First-principles data

Experimentally, Hg3(BO3)2 (R-3c) has a volume of 13.55 Å³/atom (293 K, diffraction). Within DFT-PBEsol, monoclinic mercury(II) orthoborate (Hg3(BO3)2) (C2/m, no. 12) is found to have a volume of 14 Å³ per atom.
As measured, LiBiF4 (I41/a) has a volume of 13.25 Å³/atom (diffraction). LiBiF4 (I41/a) was studied in r²SCAN+rVV10, where its volume equals 13 Å³ per atom.
CeP2 (P21/c) was studied in r²SCAN+rVV10, where its volume equals 21 Å³ per atom.
orthorhombic SiGe (Pmma, no. 51) was studied in GFN1-xTB (tight binding), where its volume equals 23 Å³ per atom.
orthorhombic BiInGd (Cmcm, no. 63) was studied in DFT-r2SCAN, where its volume equals 30 Å³ per atom.
In experiments on GaAs (F-43m), the volume is 22.59 Å³/atom (diffraction). Within PET-OMat-S (machine-learned potential), zinc blende gallium arsenide (F-43m, no. 216) is found to have a volume of 24 Å³ per atom.
Experiment gives InNaCs2F6 (Fm-3m) a volume of 17.65 Å³/atom (diffraction). Within DFT (LDA), elpasolite InNaCs2F6 is found to have a volume of 16 Å³ per atom.
Within r²SCAN+D4, hexagonal IrTeCl (P63mc, no. 186) is found to have a volume of 24 Å³ per atom.
As measured, PbBa3O (Pm-3m) has a volume of 32.54 Å³/atom (diffraction). inverse perovskite PbBa3O (Pm-3m, no. 221) was studied in DFT-PBEsol, where its volume equals 32 Å³ per atom.
When CaSi (Cmcm) is measured, the volume is 24.22 Å³/atom (diffraction). CrB-type CaSi (Cmcm) was studied in DFT-PBEsol, where its volume equals 23 Å³ per atom.
Within revTPSS, half-Heusler NiMgSb (F-43m, no. 216) is found to have a volume of 18 Å³ per atom.
Ti2MnCu (Fm-3m) was studied in DFT-r2SCAN, where its volume equals 14 Å³ per atom.
tetragonal PtMo2Nb (P42/mmc, no. 131) was studied in PET-MAD-S 1.6 (machine-learned potential), where its volume equals 16 Å³ per atom.
Ru3Al (Pm-3n) was studied in DFT-PBEsol, where its volume equals 14 Å³ per atom.
Within MACE-MPA-0 (machine-learned potential), monoclinic Ga4P2AsSb (Cm, no. 8) is found to have a volume of 24 Å³ per atom.
As measured, YOF (R-3m) has a volume of 13.10 Å³/atom (diffraction). Within DFT-PBEsol, trigonal yttrium oxyfluoride is found to have a volume of 13 Å³ per atom.